Calculated properties

Compound; Symmetry; Case; Theory; Remark; Result; lab value
tetragonal BiCdCs; P4/nmm, #129; -; r2SCAN+rVV10; -; theoretical band gap 0.0 eV; -
Th3In5; Cmcm; -; r²SCAN; -; resistivity times mean free path along worst axis 36.5 ×10⁻¹⁶ Ω m²; -
tetragonal ordered Hf0.5Zr4.5Sn; P4/mmm, #123; -; r²SCAN; -; "reflectance (450 nm) 51 %; reflectance (550 nm) 55 %; reflectance (633 nm) 56 %; reflectance (650 nm) 56 %"; -
Li3Y2BiSe6; C2/m; -; HSE06; -; theoretical band gap 2.9 eV; -
orthorhombic Cu4Si4Zr3; Immm, #71; -; r²SCAN; -; "plasma frequency 3.68 eV; rms Fermi velocity 5.13 ×10⁵ m/s; resistivity times mean free path 19.5 ×10⁻¹⁶ Ω m²; lowest plasma frequency 3.47 eV; highest plasma frequency 3.82 eV; resistivity times mean free path along best axis 18.8 ×10⁻¹⁶ Ω m²"; -
monoclinic HfO2; P2_1/c, #14; defect pair of Sc on the Hf site and La on the Hf site (Sc_Hf–La_Hf); HSE06; -; "metastable transition level above valence band (-1/-2) 1.28 eV; metastable transition level below conduction band (-1/-2) 4.41 eV"; -
monoclinic CoMgY; C2/m, #12; -; r²SCAN; -; largest spin moment within a sphere 1.47 μB; -
TiPdAg; P4/nmm; -; r²SCAN; -; "quadrupole coupling size (Pd) 150 MHz; highest NQR line (Pd) 45.1 MHz; field gradient Vzz (Ag) 0.37 ×10²¹ V/m²; field gradient's asymmetry (Ag) 0.00"; -
(1 1 1)-oriented cubic Sc2Se4Zn surface; Fd-3m, #227; a half layer of Sc termination above Zn; r²SCAN; -; theoretical gap at face 0.52 eV; -
L21 Au2InTh; -; -; r²SCAN; -; volume 23 Å³ per atom; volume = 22.09 Å³/atom (diffraction)
Pd4Se (100)/Cu2GeTe3 (010); -; -; r2SCAN+rVV10; -; "work of separation 1.79 J/m²; shortest distance across 2.51 Å; contact potential 0.33 eV"; -
orthorhombic ordered In0.2Al0.8Sb; Imm2, #44; -; r2SCAN+rVV10; -; "nearest neighbours (Al–Sb) 2.66 Å; nearest neighbours (In–Sb) 2.79 Å"; -
monoclinic AsPZn3; P2_1/m, #11; -; r²SCAN; -; "energy above hull 86 meV/atom; cohesive energy 2.30 eV/atom; density 5.18 g/cm³"; -
TiAu4; Immm; -; r²SCAN; -; "colour CIELAB (L*) 78; colour CIELAB (a*) 1; colour CIELAB (b*) 2; colour CIELAB (C*) 2"; -
monoclinic AcFe3O7Sr; P2_1, #4; -; r²SCAN; -; "shear modulus 37 GPa; Young's modulus 98 GPa"; -
trigonal BMo2; P-31m, #162; -; PBEsol+DMFT; -; "largest lasting moment of a d shell in the paramagnet 0.054 μB; largest instantaneous moment of a d shell 1.741 μB; mass enhancement of the quasiparticles 1.109"; -
hexagonal Mg2RhSi; P6_3/mmc, #194; -; r²SCAN; -; "unscreened plasma energy of free electrons 5.21 eV; least unscreened plasma energy over polarisations 1.13 eV; lowest plasmon 16.67 eV; sunlight absorbed by an opaque piece 43 %; width of hyperbolic range 0.38 eV"; -
MnNi2Ga; P4/mmm; -; r²SCAN; doubtful: it relaxed to a cell whose proportions differ from the given one's by over 8%; energy of formation -0.4 eV per atom; MnNi2Ga (Fm-3m): formation enthalpy = -119.2 kJ/mol (298 K, direct reaction calorimetry)
CsCl-type GaIr; -; -; r²SCAN; -; "highest phonon frequency 255 cm-1; mean phonon frequency 149 cm-1; Debye temperature of the mean phonon frequency 287 K; widest phonon gap 0 cm-1; zero point energy 27.8 meV/atom; isochoric specific heat at 298 K 0.182 J/(g K)"; -
anti-rutile NTi2; -; -4.5% [001] uniaxial strain; OFR2; -; "density of states within about 0.2 eV of the Fermi level 0.465 states/eV per atom; energy relative to the unstrained cell 35.13 meV/atom; uniaxial stress, positive in tension -21.23 GPa"; -
orthorhombic Lu5O12Y3; I2_12_12_1, #24; -; r²SCAN; -; "elastic constant (C11) 238 GPa; elastic constant (C12) 119 GPa; elastic constant (C13) 119 GPa; elastic constant (C22) 239 GPa; elastic constant (C23) 119 GPa; elastic constant (C33) 239 GPa"; -
tetragonal FeW4; I4/m, #87; with the lattice vectors of Cr4Fe; PBEsol+DMFT; -; "largest lasting moment of a d shell in the paramagnet 0.626 μB; largest instantaneous moment of a d shell 1.777 μB; mass enhancement of the quasiparticles 1.487"; -
Ag4AuZn10; C2/m; -; r²SCAN; -; "mean Bader charge (Ag) -0.36 e; mean Bader charge (Au) -0.83 e; mean Bader charge (Zn) 0.22 e"; -
(0 0 1)-oriented orthorhombic Ca2Ni surface; Cmcm, #63; 9.9 Å thin film; LDA; -; work function 2.6 eV; -